F-43m SiC(100) on a Fd-3m Si(100) substrate, coincidence cell 2 was studied in r2SCAN+rVV10 with HSE06 band edges, where its valence-band offset (SiC minus Si) equals -1.13 eV and its conduction-band offset (SiC minus Si) equals -0.0231 eV. In experiments on the interface of Si with SiC, the valence band offset is 1.75 eV (Si's edge is the higher, not a direct junction; aligned via common SiO2 conduction band edge; (100)Si; same for all SiC polytypes and faces, internal photoemission).
Within DFT-r2SCAN, Ag6PtF12 (R-3) (remark: metallic, and in good metals electrons carry most of the heat) is found to have a ratio of bulk to shear moduli (K/G) of 6.05, a longitudinal wave speed c_L of 3.51 km/s, a transverse acoustic velocity of 1.29 km/s, an average sound speed v_avg of 1.46 km/s, a T_Debye of 177 K and a κ_L,min of 0.56 W/m-K.
Within DFT-HSE06, Ca2Rb3Cl2F5 (I4/mmm) is found to have a calculated electronic band gap of 6.94 eV.
Within DFT-r2SCAN, the Mg-Rh-Ga compound Mg3Rh2Ga (Fd-3m) is found to have an interband part of Im ε(ω) at a photon energy of 0.5 eV of 82, an interband part of Im ε(ω) at a photon energy of 0.75 eV of 57, an interband part of Im ε(ω) at a photon energy of 1 eV of 33, an interband part of Im ε(ω) at a photon energy of 1.25 eV of 35, an interband part of Im ε(ω) at a photon energy of 1.5 eV of 28 and an interband part of Im ε(ω) at a photon energy of 2 eV of 19.
Ba3Mg4Ga4 (Immm) was studied in DFT-r2SCAN, where its average Bader charge of Ba equals 1.10 e, its average Bader charge of Mg equals 1.21 e and its average Bader charge of Ga equals -2.04 e.
GaGeAsSe (P3m1) was studied in r2SCAN+rVV10, where its modulus of elasticity in shear equals 21.4 GPa, its elastic modulus equals 52.8 GPa, its Poisson's ratio ν equals 0.23, its crystal density equals 5.03 g/cm^3, its bulk modulus of elasticity equals 24.2 GPa and its universal anisotropy index A^U equals 4.5.
the Sc-Rh compound Sc4Rh (I4/m) was studied in DFT-r2SCAN (remark: The state that began with all its spins parallel has lost its moments, and lies 15 meV per spin above this order in r2SCAN, which is far more than parallel spins do in the model. So its spins don't follow the model, and none of these values can be relied on), where its mean atomic spin moment of scandium including its induced spin density equals 0.28 μB.
Within DFT-r2SCAN, Zn3Ga6Sn (Cmc21) is found to have a product of resistivity and electron mean free path along the least favourable axis of 20.7 ×10⁻¹⁶ Ω m².
Within DFT-r2SCAN, ScInS2 (P63/mmc) is found to have a ΔH_f of -1.51 eV/atom.
Within DFT-r2SCAN, Ti4GeAs7 (Pm) is found to have a Fermi-level DOS projected onto Ti 3d orbitals (per eV per Ti atom) of 0.42, a Fermi-level DOS projected onto Ge 4s orbitals (per eV per Ge atom) of 0.031, a Fermi-level DOS projected onto Ge 4p orbitals (per eV per Ge atom) of 0.070, a Fermi-level DOS projected onto As 4s orbitals (per eV per As atom) of 0.019 and a Fermi-level DOS projected onto As 4p orbitals (per eV per As atom) of 0.13.
Within DFT-HSE06, LiTlMoCl6 (lithium thallium molybdenum chloride) (C2) is found to have a size of the largest magnetic moment inside any molybdenum atomic sphere of 1.39 μB.
Ba2IrPtGe (barium iridium platinum germanide) (P4/nmm) was studied in DFT-r2SCAN, where its 400–700 nm absorption cross section per volume of a sphere in water in the small-particle limit equals 13 μm²/μm³ and its 700–1350 nm absorption cross section per volume of a sphere in water in the small-particle limit equals 7.9 μm²/μm³.
A Si atom occupying a B lattice site in Ca3SbBO3 (P63/mmc) was studied in DFT-HSE06, where its E(+1/0) - E_VBM equals 0.97 eV, its donor ionization energy (+1/0) equals 1.93 eV, its acceptor ionization energy (0/-1) equals 1.60 eV and its E_CBM - E(0/-1) equals 1.29 eV.
Within DFT-r2SCAN, K3Y2TiS6 (C2/m) is found to have an E_hull of 41 meV per atom, a cohesive energy (E_coh) of 4.73 eV/atom and a crystal density of 3.03 g/cm^3.
Within DFT-HSE06, beta-molybdenum trioxide is found to have a calculated smallest direct band-gap energy E_g,dir of 3.05 eV and a calculated band gap with SOC of 3.03 eV. Experiment gives MoO3 (orthorhombic alpha-MoO3, Pnma) a smallest direct gap of 3.2 eV (nanostructure, diffuse reflectance spectroscopy). Experiment gives MoO3 (α, orthorhombic) a band gap of 3.0 eV (bulk, approximate value).
YIn4Cl7 (yttrium indium chloride) (C2/m) was studied in r2SCAN+rVV10, where its first-neighbor distance r(Y–Cl) equals 2.61 Å and its first-neighbor distance r(In–Cl) equals 2.75 Å.
Within DFT (LDA), a neutral vacant O site (next to 1 Cd, 3 Mg and 2 Zn) in Mg2CdZnO4 (magnesium cadmium zinc oxide) (P4/mmm) (32-atom cell, from the pure elements) (remark: doubtful: it includes the strain energy of another functional's geometry) is found to have a ΔE_f of 4.62 eV.
ZrCaSiGeO7 (P1) (-0.8% biaxial strain in the (001) plane) was studied in HSEsol, where its calculated electronic band gap equals 6.36 eV.
the La-In compound LaIn (P4/mmm) was studied in DFT-r2SCAN, where its product of resistivity and electron mean free path along the least favourable axis equals 37.4 ×10⁻¹⁶ Ω m².
Within DFT-r2SCAN, the (11-20) surface of Y2Ni12As7 (yttrium nickel arsenide) (P-6) (terminated by Ni (out of Ni2As), with Ni beneath) is found to have an E_vac − E_F of 4.56 eV.
Within r2SCAN+rVV10, PdSiS3 (C2/m) is found to have an rms vibrational amplitude of palladium along a single axis at T = 298 K of 0.105 Å, an rms vibrational amplitude of silicon along a single axis at T = 298 K of 0.109 Å and an rms vibrational amplitude of sulfur along a single axis at T = 298 K of 0.114 Å.
Within DFT-r2SCAN, HoSeO3F (P21/c) is found to have a frequency of the highest phonon mode of 875 cm^-1, a highest longitudinal-optic mode frequency at the Brillouin zone centre of 875 cm^-1, a mean phonon frequency of 333 cm^-1, a Debye temp. (from avg. phonon frequency) of 639 K, a largest frequency gap in the phonon band structure of 106 cm^-1 and a zero-point energy of 62.0 meV per atom.
Within DFT-r2SCAN, MgZnTeSe (R3m) is found to have a r2SCAN-BTE phonon thermal conductivity at 300 K, maximised over all directions of 15.22 W/m-K.
Within DFT-r2SCAN, Sc2AlCrS6 (scandium aluminum chromium sulfide) (R3) is found to have an electron DOS mass m_de of 4.2 m_e, a conduction band effective density of states N_c at 300 K of 2.1e+20 per cm³, a splitting between the lowest CB and the next like-spin CB of 0.19 eV, an energy of the opposite-spin conduction band minimum above the CBM of 0.39 eV, a hole effective mass of 0.87 m_e and a hole DOS mass m_dh of 0.69 m_e.